- Ga<sub>3</sub>AlPN<sub>3</sub> [Pm], -0.8% uniaxial strain parallel to [100]: HSE06 hybrid DFT computed minimum vertical band gap 0.792 eV, strain energy 0.775 meV/atom, axial stress under uniaxial loading (tensile positive) -2.366 GPa
- InGa<sub>2</sub>Al<sub>3</sub>N<sub>6</sub> [P3m1]: r2SCAN meta-GGA computed minimum vertical band gap 1.744 eV
- HfZrI<sub>4</sub>Cl<sub>2</sub> [C2], (001) in-plane biaxial strain of -1%: HSE06+D3(BJ) (remark: doubtful) computed minimum vertical band gap 0.717 eV
- MgZnNa<sub>4</sub>Si<sub>2</sub>Se<sub>8</sub> [Amm2]: HSE06 hybrid DFT computed minimum vertical band gap 2.178 eV
- zincblende Si<sub>0.5</sub>Ge<sub>0.5</sub>, (111) in-plane biaxial strain of +1%: HSE06 hybrid DFT computed minimum vertical band gap 2.323 eV
- tungstenite (tungsten disulfide) [P6<sub>3</sub>/mmc], sheared by +3.6% between the [0001] and [11-20] axes: DFT-LDA computed minimum vertical band gap 1.745 eV [observed: unstrained WS2 (P63/mmc): smallest direct gap = 1.98 eV (300 K, A exciton transition energy, exciton binding not added)]
- In<sub>5</sub>AlSb<sub>6</sub> [P-4m2]: revTPSS (remark: doubtful: the gap is so narrow that the bands may be crossed or inverted) computed minimum vertical band gap 0.070 eV
- HfSi<sub>5</sub>C<sub>6</sub> [R3], (0001) in-plane biaxial strain of +1.5%: r2SCAN meta-GGA computed minimum vertical band gap 2.474 eV
- ordered Mg<sub>0.5</sub>Cd<sub>0.5</sub>S [P4/mmm], at a pressure of 3 GPa: r2SCAN0 computed minimum vertical band gap 3.727 eV
- KTaAs<sub>2</sub> [I-42d], (001) in-plane biaxial strain of +1.6%: evGW@r2SCAN computed minimum vertical band gap 1.345 eV
- Cd<sub>5</sub>HgS<sub>3</sub>TeSe<sub>2</sub> [Cm], (001) in-plane biaxial strain of -0.8%: HSE06 hybrid DFT computed minimum vertical band gap 1.063 eV, strain energy 0.931 meV/atom, mean in-plane stress σ<sub>∥</sub> (positive = tensile) -0.550 GPa
- PbZn<sub>5</sub>S<sub>5</sub>Se [P3m1]: HSE06 hybrid DFT computed minimum vertical band gap 2.062 eV, m<sub>h</sub>* (harmonic average over directions) 0.759 m_e
- ZnTiF6 [Fm-3m]: GLLB-SC computed minimum vertical band gap 7.435 eV
- MgHgZn<sub>2</sub>Te<sub>4</sub> [P3m1], (0001) in-plane biaxial strain of -3%: HSE06 hybrid DFT computed minimum vertical band gap 1.258 eV, strain energy 15.32 meV/atom, mean in-plane stress σ<sub>∥</sub> (positive = tensile) -2.665 GPa
- RbNa<sub>2</sub>As [Fm-3m]: r2SCANh computed minimum vertical band gap 1.578 eV
- Bi<sub>2</sub>Se<sub>2</sub>Te [Immm], (100) surface, 8.5 Å thick: HSE06 hybrid DFT computed minimum vertical band gap 1.656 eV [observed: bulk Bi2Se2Te (alloy, R-3m): band gap = 0.25 eV (ARPES at 10-80 K)]
- Ga<sub>3</sub>Al<sub>2</sub>P<sub>4</sub>As [R3m], (0001) in-plane biaxial strain of +0.5%: GGA-PBEsol computed minimum vertical band gap 1.343 eV
- Ca<sub>2</sub>TeF<sub>2</sub> [P-3m1], (11-20) in-plane biaxial strain of -1%: HSE06 hybrid DFT computed minimum vertical band gap 2.466 eV, strain energy 1.281 meV/atom, mean in-plane stress σ<sub>∥</sub> (positive = tensile) -0.986 GPa
- GaBNP [Pmc21]: r2SCAN meta-GGA computed minimum vertical band gap 0.863 eV
- MgHgTh2N4 [Pmm2]: revM11 computed minimum vertical band gap 4.990 eV
- YIn<sub>2</sub>AlN<sub>4</sub> [Cmmm]: HSE12s computed minimum vertical band gap 1.653 eV
- C<sub>2</sub>H<sub>2</sub>Cl<sub>4</sub> [P2<sub>1</sub>/c]: rVV10 computed minimum vertical band gap 4.809 eV
- Ge<sub>5</sub>Si [I-4m2]: DFT-LDA computed minimum vertical band gap 0.330 eV
- MgZn<sub>6</sub>S<sub>7</sub> [R3m]: HSE06 hybrid DFT computed minimum vertical band gap 3.438 eV, median energy of optical transitions 7.612 eV
- PbHfO<sub>3</sub> (lead hafnate) [P2<sub>1</sub>/m]: MS2 computed minimum vertical band gap 2.811 eV [observed: PbHfO3 (perovskite, Pbam): band gap = 3.4 eV (optical measurement)]
- In2S3 [Imm2], -1% uniaxial strain along [100]: HSE06 hybrid DFT computed minimum vertical band gap 1.953 eV [observed: unstrained In2S3 (β, I41/amd): smallest direct gap = 2.03 eV (300 K, optical)]
- Ga<sub>2</sub>PBi [P-4m2], fixed Ga<sub>2</sub>PSb cell: LC-ωPBE computed minimum vertical band gap 4.495 eV
- Mg<sub>2</sub>GaAl<sub>3</sub>O<sub>8</sub> [R3m]: GW (G0W0 from r2SCAN) computed minimum vertical band gap 6.615 eV
- Sc<sub>2</sub>AlInS<sub>6</sub> [Cm], fixed Sc<sub>2</sub>AlInSe<sub>6</sub> cell: HSE06+D3(BJ) computed minimum vertical band gap 2.344 eV
- monoclinic AsFCl₂ [Cm], under 6 GPa pressure: TASK computed minimum vertical band gap 4.003 eV
- Ca<sub>2</sub>SnTe<sub>3</sub> [P-3m1], (11-20) surface, 4.5 Å thick: HISS computed minimum vertical band gap 2.921 eV
- Na<sub>4</sub>H<sub>4</sub>TeS<sub>3</sub> [Cm]: DD-PBE0 computed minimum vertical band gap 2.299 eV